{"compound": "CaZn2Sb2", "space_group": "P-3m1", "method": "revTPSS", "computed band gap E_g [eV]": 0.00, "experiment": "band gap 0.26 eV (polycrystal, thermal gap from the Seebeck maximum)"}
{"compound": "Ca3La2Ta2N6", "space_group": "I4/mmm, No. 139", "method": "DFT (r2SCAN)", "magnetic moment [μ_B/atom]": 0.00}